DFT-r2SCAN gives Nb₄MoFe intermetallic (space group P4/mmm, No. 123) an average volume per atom of 16.5 Å³/atom.

DFT-r2SCAN gives cotunnite TiO₂ an average volume per atom of 8.5 Å³/atom. Measurements on TiO2 (P42/mnm) find a volume of 10.41 Å³/atom (diffraction).

r²SCAN+rVV10 gives the potassium barium telluride K₂Ba₂Te₃ (space group P2₁3, No. 198) an average volume per atom of 39.1 Å³/atom.

DFT-r2SCAN predicts that TaW₂ intermetallic (space group Fmmm, No. 69) has an average volume per atom of 16.5 Å³/atom.

DFT (LDA) predicts that Al₂In₃P₄Sb (space group R3m, No. 160) has an average volume per atom of 24.4 Å³/atom.

DFT-PBEsol predicts that MgCdSe2 (space group P4/mmm) has an average volume per atom of 21.5 Å³/atom.

AM05 gives HgMg2Te3 (space group Imm2) an average volume per atom of 34.9 Å³/atom.

PET-OMat-S (machine-learned potential) gives the gold tin antimonide AuSnSb (space group P2₁3, No. 198) an average volume per atom of 25.7 Å³/atom.

r²SCAN+rVV10 gives KHfPS5 (space group C2/m) an average volume per atom of 25.7 Å³/atom.

DFT (LDA) gives Ca₂PI (space group R-3m, No. 166) an average volume per atom of 27.3 Å³/atom. As measured, it has a volume of 29.75 Å³/atom (diffraction).

PBE+D3 predicts that cubic Laves phase GdAl₂ has an average volume per atom of 19.8 Å³/atom.

r²SCAN+rVV10 gives Ac₄AsSe₂S (space group P2/m, No. 10) an average volume per atom of 30.9 Å³/atom.